At the DFT (r2SCAN) level, Ba3In2Al3 (P63/mmc) shows an elastic constant (C11) of 67.6 GPa, an elastic constant (C12) of 8.6 GPa, an elastic constant (C13) of 26.6 GPa, an elastic constant (C33) of 56.2 GPa and an elastic constant (C44) of 19.7 GPa. At the DFT (r2SCAN) level, the (110) surface of Ti2ZnB2 (Cmmm) (ending in half a plane of Zn over B) shows a tensile surface stress averaged over directions of 2.4 N/m. At the DFT (r2SCAN) level, tetragonal Pb2SnO4 (P42/mbc) (at 600 K) shows a cubic forces at classical thermal displacements percent of harmonic of 24, a four phonon percent of heat carrying phonons scattering of 21 and a tunnelling percent of conductivity of 22. At the DFT (r2SCAN) level, cubic Co2PdTe4 (Fd-3m) shows a resistivity rise at 300 K of 0.36 % per K, a resistivity at 77 K of 8.3 μΩ cm, a resistivity of 8nm wire along best of three axes at 300 K of 89 μΩ cm, a current weighted mean free path at 300 K of 8.7 nm, a Drude lifetime at 300 K of 14 fs and an electronic thermal conductivity by Wiedemann Franz at 300 K of 15 W/(m K). At the r2SCAN+rVV10 level, orthorhombic K3In2Sb3 (Cmcm) shows a volume of 34.3 Å³/atom. According to DFT (r2SCAN), tetragonal La2IrAu3Ge4 (P4mm) (remark: metallic, and in good metals electrons carry most of the heat) has an electronic thermal conductivity by Wiedemann Franz at 300 K of 26 W/(m K), a bulk over shear modulus of 2.78, a longitudinal sound speed of 3.94 km/s, a transverse sound speed of 1.94 km/s, a mean sound speed of 2.18 km/s, a Debye temperature of 238 K and a minimum lattice thermal conductivity of 0.58 W/(m K). According to r2SCAN+rVV10, RbNaLi6Si8O20 (P1) has a magnetic moment of 0.00 μB/atom. According to r2SCAN+U, orthorhombic Y2BiFeO7 (Imma) has a bulk over shear modulus of 1.92, a longitudinal sound speed of 6.66 km/s, a transverse sound speed of 3.69 km/s, a mean sound speed of 4.11 km/s, a Debye temperature of 523 K and a minimum lattice thermal conductivity of 1.4 W/(m K). At the G0W0+BSE level, NaP3O8 (C2/m) (-3% uniaxial strain along [001]) shows a binding energy of the lowest direct exciton of 1.453 eV and a refractive index at 589 nm with excitons of 1.606. According to DFT (r2SCAN), orthorhombic LaRh5As2 (Immm) has a volume of 16.7 Å³/atom. At the DFT (PBEsol) level, orthorhombic RbAuS2 (Cmcm) shows a bulk modulus of 18 GPa. At the r2SCAN+D4 level, a (100)-oriented surface of orthorhombic AuSbSe (Pca21) shows a surface energy of 0.19 J/m2. According to DFT (r2SCAN), hexagonal Ni2Cu3Al3 (P-62m) has a field gradient Vzz (Ni) of -0.67 ×10²¹ V/m², a field gradient's asymmetry (Ni) of 0.00, a quadrupole coupling size (Ni) of 2.63 MHz, a highest NQR line (Ni) of 1.32 MHz, a field gradient Vzz (Cu) of 2.80 ×10²¹ V/m² and a field gradient's asymmetry (Cu) of 0.11. At the DFT (r2SCAN) level, aluminate sodalite Sr4Al6O12S shows an elastic constant (C11) of 123 GPa, an elastic constant (C12) of 72.8 GPa and an elastic constant (C44) of 38.9 GPa. According to r2SCAN+D3(BJ), monoclinic SrN3Br (P21/m) (on the lattice of SrN3Cl) has a lowest optical phonon at the zone centre (negative if imaginary) of 86.06 cm⁻¹, a mean electronic relative permittivity of 3.412 and a long-wavelength refractive index (mean over directions) of 1.847. At the PBEsol+D3 level, monoclinic MgZnO2 (Cm) (-1.6% biaxial strain in the (001) plane) shows a theoretical smallest direct gap of 1.917 eV. Experimentally, MgZnO2 (alloy, P63mc) has a band gap of 4.5 eV (film). According to r2SCAN with HSE06 band edges, a substitutional N impurity at the O site in trigonal La3Ga5SnO14 (P321) (site 6g at 0.08 0.23 0.76, in the growth that favours it most) (remark: By its imaginary polar vibration the perfect crystal would distort at 0 K, and these numbers are for the undistorted form) has a formation energy with Fermi level at valence band top (charge +3) of -1.52 eV, a formation energy with Fermi level at valence band top (charge 0) of 2.82 eV and a formation energy with Fermi level at valence band top (charge -1) of 5.14 eV. According to r2SCAN+rVV10, hexagonal CsAgBrF (P63mc) has a distance to the next valence band of 0.00 eV. At the r2SCAN+rVV10 level, Ta7S12 (C2/m) shows a depth of a free layer's highest filled level below the vacuum's of 6.04 eV, a step in the vacuum level across a free layer of 0.00 eV, a theoretical excess of a free layer's band gap over the crystal's of 0.00 eV, a net moment of a free layer of 1.8 μB per nm² and an exfoliation energy of 27.1 meV/Å². At the DFT (r2SCAN) level, hexagonal Mg3Rh2IrIn3 (P-62m) shows a states at Fermi level with spin-orbit coupling of 0.44 per eV per atom. According to SevenNet-0 (machine-learned potential), tetragonal ThNI (P4/nmm) (remark: doubtful: it includes the strain energy of another functional's geometry) has a formation energy of -1.89 eV/atom. According to r2SCAN+rVV10, BaLaPtTe3 (Cmcm) has a permittivity at 633 nm (ε1) of 9.2 and a permittivity at 633 nm (ε2) of 2.7. At the r2SCAN+U level, azurite (Cu3(CO3)2(OH)2) shows an energy above hull of 0.0 meV/atom and a density of 3.77 g/cm³. In experiments on it, the density is 3.8 g/cm³ (azurite, specific gravity). At the DFT (r2SCAN) level, hexagonal Ca3AgGa3Ge2 (P-62m) shows a plasma frequency of 3.38 eV, a rms Fermi velocity of 7.04 ×10⁵ m/s, a resistivity times mean free path of 31.4 ×10⁻¹⁶ Ω m², a lowest plasma frequency of 3.19 eV, a highest plasma frequency of 3.73 eV and a resistivity times mean free path along best axis of 24.2 ×10⁻¹⁶ Ω m². According to hybrid DFT (HSE06), a (010)-oriented surface of orthorhombic Sr2Zn3O5 (Immm) (8.4 Å film) has a surface energy of 0.66 J/m2. At the DFT (r2SCAN) level, hexagonal La2PdAl3 (P63/mmc) shows an absorption of a small sphere in water (400 to 700 nm) of 15 μm²/μm³ and an absorption of a small sphere in water (700 to 1350 nm) of 4.7 μm²/μm³. According to HSEsol, orthorhombic Cs4H3Br (Pmmm) (remark: doubtful) has a hole mass (harmonic mean over directions) of 0.915 m_e. At the DFT (r2SCAN) level, the Zr/GaSb(110) contact shows an interface energy of -0.80 J/m². At the DFT (r2SCAN) level, a neutral Sn vacancy (next to 4 Ge) in SnGe4Si (P1) (24-atom cell, from the pure elements) shows a formation energy of 2.51 eV. At the DFT (r2SCAN) level, orthorhombic ScNiSn3 (Cmmm) shows an electrons per atom (filled shells, Sn 5p) of 2.9 and a band centre from the Fermi level (filled shells, Sn 5p) of -3.53 eV. At the hybrid DFT (HSE06) level, C13H12Br2N4OZn (P-1) shows a theoretical least direct gap of 2.51 eV and a theoretical band gap with spin-orbit coupling of 2.45 eV. According to DFT (r2SCAN), rhombohedral HfPtGa6 (R-3m) has a states at Fermi level with spin-orbit coupling of 0.28 per eV per atom.